Simulation summary

r2SCAN meta-GGA predicts that BaNiPaS3 (space group Cmcm) has a computed band gap of 0.21 eV.

DFT-LDA gives Zr4CuSnC2 (space group #187) a computed band gap of 0.00 eV.

HSE06 hybrid DFT predicts that ordered GaSe0.5S0.5 (space group #10) (uniaxial strain ∥ [010]: +0.5%) has a computed band gap of 2.13 eV.

HSE06 hybrid DFT predicts that Sr2YBiCu2O7 (space group #46) has a computed band gap of 2.17 eV.

r2SCAN meta-GGA predicts that GaIn6P2As5 (space group R3m) has a computed band gap of 0.23 eV.

HSE06 hybrid DFT gives (NH4)2Rb3Al4TaF22 (space group #1) a computed band gap of 6.52 eV.

HSE06+D3(BJ) predicts that MgBiSbF12 (space group #1) (+1.5% isotropic strain within the (001) plane) has a computed band gap of 5.26 eV.

HSE06 hybrid DFT gives ordered CuSn0.5Si0.5Te2 (space group #42) a computed band gap of 0.19 eV.

HSE06 hybrid DFT predicts that post-perovskite aluminium oxide has a computed band gap of 6.54 eV. In experiments on Al2O3 (phase not stated), the band gap is 8.7 eV.

HSE06 hybrid DFT gives Cd4SbP3 (space group P21) a computed band gap of 0.82 eV.

DFT (PBEsol) predicts that Ba2IrPtIn4 (space group #38) ([010] axis strained by +2%, remaining dimensions unchanged) has a computed band gap of 0.00 eV.

HSE06 hybrid DFT gives K2La4Cu4S9 (space group #12) a computed band gap of 1.81 eV.

HSE06 hybrid DFT predicts that sulvanite copper tantalum telluride has a computed band gap of 1.86 eV.

HSE06 hybrid DFT predicts that TlCu3Se2 (space group C2/m) has a computed band gap of 0.76 eV.

HSE06 hybrid DFT gives CuTi6Nb3O20 (space group #13) (nonmagnetic calculation) a computed band gap of 1.51 eV.

HSE06 hybrid DFT gives K2Tl2SnCl6 (space group #12) a computed band gap of 3.48 eV.

r2SCAN+rVV10 predicts that CuV2O6 (space group P-1) has a computed band gap of 1.48 eV.

HSE06 hybrid DFT predicts that copper nickel tin sulfide (space group #5) has a computed band gap of 0.99 eV. As measured, Cu2NiSnS4 (phase not stated) has an optical gap of 1.35 eV (direct, Cu-rich and Ni-poor film, Tauc plot).

DFT (PBEsol) predicts that BaSrZn (space group P4/mmm) (on the lattice of BaCaZn) has a computed band gap of 0.00 eV.

DFT-LDA predicts that ordered AgZnAl0.5Ga0.5Te3 (space group #1) has a computed band gap of 0.27 eV.

HSE06 hybrid DFT gives MnZnSi (space group #129) (remark: not the ground state; doubtful: the cell isn't fully relaxed) a computed band gap of 0.00 eV.

PBEsol+DMFT predicts that Mg3Ir2RhGa3 (space group #189) has a computed band gap of 0.00 eV.

GW (G0W0@r2SCAN) predicts that Ca5Nb4O15 (space group P-3m1) has a computed band gap of 4.48 eV.

HSE06 hybrid DFT gives a chemically disordered alloy of Cd0.75Sn0.25Se (space group #186) (remark: The cell didn't keep the structure that is given, since its atoms moved up to 1.1 Å from their sites, so its values are those of a distorted form) a computed band gap of 1.44 eV.

HSE06 hybrid DFT predicts that Sn2BiInSe2S3 (space group #8) has a computed band gap of 0.38 eV.

HSE06 hybrid DFT predicts that PtGeS2Se (space group #12) has a computed band gap of 1.58 eV.

GW (G0W0@HSE06) gives alpha-Mg3Bi2 (space group P-3m1) a computed band gap of 0.46 eV. When Mg3Bi2 (amorphous) is measured, the optical gap is 0.15 eV (film, possibly lowered by composition fluctuations, optical measurements).

DFT-LDA gives the (100) surface plane of CaYAgS3 (space group #11) (t_film = 7.3 Å) a computed band gap of 0.64 eV.

HSE06 hybrid DFT gives K2TcI4Br2 (space group C2/m) a computed band gap of 1.89 eV.

mBJ gives ordered ZnGa1.5Al0.5O4 (space group #166) (under +3.6% shear between [1-100] and [0001]) a computed band gap of 4.82 eV.

B3LYP predicts that AgBiP2Se6 (space group #148) (remark: it relaxed far from the starting structure) has a computed band gap of 2.61 eV. Measurements on it find a band gap of 1.44 eV (single crystal, optical transmission).

r2SCAN+U+rVV10 gives Cu3PdBr8 (space group C2/m) a computed band gap of 0.42 eV.